Simulation summary

We ran r2SCAN on V3AlC (Pnma) (remark: elastically unstable) and found that its stiffness coefficient c44 is 142 GPa, its stiffness coefficient c55 is -38.5 GPa and its stiffness coefficient c66 is 101 GPa. We ran r2SCAN on the (103) surface of Gd2CuO4 (I4/mmm) and found that its surface ionization potential is 5.36 eV. When Ag2PtMg (No. 123) is calculated with r2SCAN, the volume is 16.4 Å3/atom. When interstitial Cu in Cu3PSe3S (Cm) is calculated with r2SCAN with HSE06 band edges, the unpaired-electron count n_unp at a net charge of +1 is 0.00 and the unpaired-electron count n_unp at a net charge of 0 is 1. We ran HSE06 on AlGaCdSSe3 (No. 1) (under biaxial strain of +1% in the (001) plane) and found that its wavenumber of the lowest-lying optical phonon at the Brillouin zone centre (negative if imaginary) is 66.47 cm-1. When Pr on Sr's site in SrMg2Sb2 (P-3m1) is calculated with r2SCAN+rVV10 with HSE06 band edges, the number of unpaired non-4f electrons (q = +1) is 0.00 and the number of unpaired non-4f electrons (q = 0) is 1. When C8H16N2O8S2 (No. 2) is calculated with r2SCAN+D3(BJ) (remark: doubtful), the reciprocal of the direction-averaged inverse hole effective mass is 6.730 m0. When Pd4Pt5Ge4 (I4/m) is calculated with r2SCAN, the ħω_p (intraband, unscreened) is 3.75 eV, the minimum unscreened plasma energy over polarizations is 3.50 eV, the lowest plasmon frequency is 18.65 eV, the −ε′/ε″ (633 nm) is 0.08, the solar absorptance α_s (opaque) is 42 % and the visible transmittance T_vis at a film thickness of 10 nm is 29 %. When Ni12K2As7 (No. 174) is calculated with r2SCAN, the minimum nickel–arsenic bond distance d_min is 2.26 Å and the minimum potassium–arsenic bond distance d_min is 3.01 Å. We ran r2SCAN on the (10-11) surface plane of Fe3Mn3BP2 (No. 189) and found that its electron work function is 3.80 eV. We ran r2SCAN on Au3Zr5S (No. 193) and found that its net spin moment is 0.08 μ_B/atom. When conduction electrons in monoclinic SnCu2S3 is calculated with r2SCAN + spin-orbit coupling (remark: The undoped crystal's own electrons and holes change the coefficient by 10 μV/K or more up to 10¹⁸ per cm³ at 300 K, up to 10¹⁹ at 600 K and up to 10²⁰ at 900 K, and the second set's often at heavier doping and lower temperature too. Those values hang on the gap, and on giving electrons and holes the same relaxation time. r2SCAN usually makes a gap too narrow. HSE06 gives these bands a gap of 0.57 eV), the max. power factor/τ (Seebeck magnitude ≥ 100 μV/K, T = 600 K) is 14 ×10¹⁰ W/(m K² s). When F on O's site in α-TeO2 (P41212) is calculated with DD-RSH-CAM, the (-/+) thermodynamic transition level above the valence band edge is 3.23 eV and the (-/+) thermodynamic transition level below the conduction band edge is 1.71 eV. When C12H4I4Se2S4 (No. 2) (external pressure of 6 GPa) is calculated with BEEF-vdW, the volume is 15.1 Å3/atom. We ran r2SCAN on LiTiO(PO4) (Pnma) (at 300 K) and found that its median mean free path of heat-carrying phonons is 10 nm, its v_median of heat-carrying phonons is 3.9 km s⁻¹ and its median lifetime of heat-carrying phonons is 2.9 ps. When Fe0.68Co0.19B0.13 metallic glass is calculated with r2SCAN (remark: a learned potential made the glass; some cells are partly ordered), the c_v (harmonic, 100 K) is 0.233 J/g·K, the c_v (harmonic, 150 K) is 0.328 J/g·K, the c_v (harmonic, 200 K) is 0.382 J/g·K, the c_v (harmonic, 250 K) is 0.414 J/g·K, the c_v (harmonic, 300 K) is 0.435 J/g·K and the c_v (harmonic, 400 K) is 0.458 J/g·K. When Cr2Nb2Ti3 (No. 12) is calculated with mBEEF, the DOS near E_F (about ±0.4 eV) is 1.270 states/eV per atom. When Pd2Se3 (No. 12) is calculated with r2SCAN, the volume is 21.6 Å3/atom. We ran r2SCAN on ζ′-SnAu5 (external pressure of 15 GPa) and found that its wavenumber of the lowest-lying optical phonon at the Brillouin zone centre (negative if imaginary) is 49.91 cm-1. We ran r2SCAN + spin-orbit coupling on Fe4Rh5Pt (P4/mmm) and found that its magnetocrystalline anisotropy energy per unit volume is -5.16 MJ/m³, its anisotropy energy E_ani is -1.1 meV per magnetic atom and its spin contribution to the magnetization is 1.62 T. When ordered Mg0.8Zn0.2O (No. 12) is calculated with r2SCAN, the LTC in the direction of easiest heat flow at 300 K from the phonon Boltzmann equation at the r2SCAN level is 20.38 W/(m K). We ran r2SCAN on Pt2TmSi (No. 62) and found that its λ_e-ph is 0.42, its Σλ_ν/λ for the three lowest phonon branches (ν = 1–3) is 24 %, its critical temperature for superconductivity with the 4f electrons treated as nonmagnetic is 0.28 K, its superconducting transition temperature from an anisotropic calculation without 4f moments is 0.30 K, its critical temperature T_c from McMillan's formula with 4f magnetism ignored is 0.33 K and its Allen-Dynes superconducting critical temperature in the absence of 4f moments is 0.34 K. When rock-salt CaTe (Fm-3m) (+1.5% biaxial strain in the (110) plane) is calculated with MACE-MPA-0+D3(BJ) (machine-learned potential), the volume is 31.8 Å3/atom. When unstrained CaTe (Fm-3m) is measured, the volume is 31.93 Å³/atom (diffraction). We ran r2SCAN+rVV10 on a MoSi2(110) [I4/mmm]/BeTe(110) [F-43m] junction (remark: this method failed a lab check: work of separation) and found that its work of separation (WoS) is 0.924 J m-2.